Computed values

Within r2SCAN+U, TlCu3O6 (Cmmm) is found to have a highest magnetic moment on any atom of 0.93 μ_B, a magnetization of 0.00 T and a ferromagnetic stabilization energy relative to the lowest competing magnetic order of -26 meV per magnetic atom. MnO (manganese monoxide) (I-4m2) was studied in r2SCAN, where its highest magnetic moment on any atom equals 3.87 μ_B, its magnetization equals 0.00 T and its ferromagnetic stabilization energy relative to the lowest competing magnetic order equals -276 meV per magnetic atom. In experiments on MnO (rhombohedrally distorted rocksalt, antiferromagnetic, Fm-3m), the ordered moment is 4.55 μB (for Mn, 7.7 K, neutron powder diffraction). Within r2SCAN, Cu₂ThO₄ (I4₁/a) is found to have a highest magnetic moment on any atom of 0.60 μ_B, a magnetization of 0.00 T and a ferromagnetic stabilization energy relative to the lowest competing magnetic order of -14 meV per magnetic atom. Within r2SCAN, La₂Co₂Ag (Cmmm) is found to have a highest magnetic moment on any atom of 1.54 μ_B, a magnetization of 0.00 T, an abs((N_↑ − N_↓)/(N_↑ + N_↓)) at EF of 0.00 % and a ferromagnetic stabilization energy relative to the lowest competing magnetic order of -29 meV per magnetic atom. NiTaO4 (I41md) was studied in r2SCAN+U, where its highest magnetic moment on any atom equals 1.17 μ_B, its magnetization equals 0.18 T and its ferromagnetic stabilization energy relative to the lowest competing magnetic order equals 38 meV per magnetic atom. K8Ba8Nb7ReS32 (Pm) was studied in r2SCAN (remark: the magnetic order is undecided), where its highest magnetic moment on any atom equals 0.86 μ_B, its magnetization equals 0.01 T and its ferromagnetic stabilization energy relative to the lowest competing magnetic order equals 0.0 meV per magnetic atom. Within r2SCAN, Li₂La₂Co₁₅ (R-3m) is found to have a highest magnetic moment on any atom of 1.90 μ_B, a magnetization of 1.12 T, an abs((N_↑ − N_↓)/(N_↑ + N_↓)) at EF of 62 % and a ferromagnetic stabilization energy relative to the lowest competing magnetic order of 155 meV per magnetic atom. Li₄Ni₃Sn₅O₁₆ (P1) was studied in r2SCAN+U (remark: the magnetic order is undecided), where its highest magnetic moment on any atom equals 1.67 μ_B, its magnetization equals 0.15 T and its ferromagnetic stabilization energy relative to the lowest competing magnetic order equals 1 meV per magnetic atom. SrMn₄O₈ (C2/m) was studied in HSE06, where its highest magnetic moment on any atom equals 3.29 μ_B, its magnetization equals 0.00 T and its ferromagnetic stabilization energy relative to the lowest competing magnetic order equals -5 meV per magnetic atom. BaLa₈CoSi₆O₂₆ (P3) was studied in r2SCAN (remark: the magnetic order is undecided), where its highest magnetic moment on any atom equals 2.64 μ_B, its magnetization equals 0.06 T and its ferromagnetic stabilization energy relative to the lowest competing magnetic order equals 0.0 meV per magnetic atom. Zn₂InO₄ (P-1) was studied in r2SCAN+rVV10, where its highest magnetic moment on any atom equals 0.55 μ_B, its magnetization equals 0.00 T and its ferromagnetic stabilization energy relative to the lowest competing magnetic order equals -29 meV per magnetic atom. EuTa₂S₆ (P2₁/c) was studied in r2SCAN (remark: the magnetic order is undecided), where its highest magnetic moment on any atom equals 6.71 μ_B, its magnetization equals 0.00 T, its abs((N_↑ − N_↓)/(N_↑ + N_↓)) at EF equals 0.00 % and its ferromagnetic stabilization energy relative to the lowest competing magnetic order equals -3 meV per magnetic atom. Mg₂FeAlTi₂(PO₄)₆ (R3) was studied in r2SCAN+U (remark: the magnetic order is undecided), where its highest magnetic moment on any atom equals 4.02 μ_B, its magnetization equals 0.14 T and its ferromagnetic stabilization energy relative to the lowest competing magnetic order equals 0.0 meV per magnetic atom. ZrTi₂Ge (Cmcm) was studied in r2SCAN, where its highest magnetic moment on any atom equals 0.62 μ_B, its magnetization equals 0.00 T, its abs((N_↑ − N_↓)/(N_↑ + N_↓)) at EF equals 0.00 % and its ferromagnetic stabilization energy relative to the lowest competing magnetic order equals -13 meV per magnetic atom. Within r2SCAN, HfFe (Pm-3m) is found to have a highest magnetic moment on any atom of 0.92 μ_B, a magnetization of 0.00 T, an abs((N_↑ − N_↓)/(N_↑ + N_↓)) at EF of 0.00 % and a ferromagnetic stabilization energy relative to the lowest competing magnetic order of -14 meV per magnetic atom. Within PBEsol, ScFeCo4Ga2 (I41/amd) is found to have a highest magnetic moment on any atom of 2.65 μ_B, a magnetization of 0.62 T, an abs((N_↑ − N_↓)/(N_↑ + N_↓)) at EF of 82 % and a ferromagnetic stabilization energy relative to the lowest competing magnetic order of 48 meV per magnetic atom. MgNb2N4 (P3) was studied in r2SCAN (remark: the magnetic order is undecided), where its highest magnetic moment on any atom equals 0.06 μ_B, its magnetization equals 0.01 T and its abs((N_↑ − N_↓)/(N_↑ + N_↓)) at EF equals 17 %. Ba2SrFeN3 (P21/m) was studied in r2SCAN, where its highest magnetic moment on any atom equals 1.59 μ_B, its magnetization equals 0.00 T and its ferromagnetic stabilization energy relative to the lowest competing magnetic order equals -58 meV per magnetic atom. Within r2SCAN, ScVO₃ (Ibca) (remark: the magnetic order is undecided) is found to have a highest magnetic moment on any atom of 1.55 μ_B, a magnetization of 0.42 T and a ferromagnetic stabilization energy relative to the lowest competing magnetic order of 0.0 meV per magnetic atom. Within r2SCAN, Ni4PdPt (P4/mmm) is found to have a highest magnetic moment on any atom of 0.92 μ_B, a magnetization of 0.63 T, an abs((N_↑ − N_↓)/(N_↑ + N_↓)) at EF of 75 % and a ferromagnetic stabilization energy relative to the lowest competing magnetic order of 10.3 meV per magnetic atom. Within r2SCAN+U, Mg₄Co₃Al₂Sn₃O₁₆ (Cm) is found to have a highest magnetic moment on any atom of 2.58 μ_B, a magnetization of 0.00 T and a ferromagnetic stabilization energy relative to the lowest competing magnetic order of -5 meV per magnetic atom. Within r2SCAN, V₃Re₄Mn (Im-3m) is found to have a highest magnetic moment on any atom of 2.89 μ_B, a magnetization of 0.25 T, an abs((N_↑ − N_↓)/(N_↑ + N_↓)) at EF of 37 % and a ferromagnetic stabilization energy relative to the lowest competing magnetic order of 75 meV per magnetic atom. Within r2SCAN, Li₂Y₂FeS₅ (Cm) (remark: the magnetic order is undecided) is found to have a highest magnetic moment on any atom of 3.25 μ_B. NaMoRe₂O₆ (P-1) was studied in r2SCAN, where its highest magnetic moment on any atom equals 0.64 μ_B, its magnetization equals 0.00 T, its abs((N_↑ − N_↓)/(N_↑ + N_↓)) at EF equals 0.00 % and its ferromagnetic stabilization energy relative to the lowest competing magnetic order equals -67 meV per magnetic atom.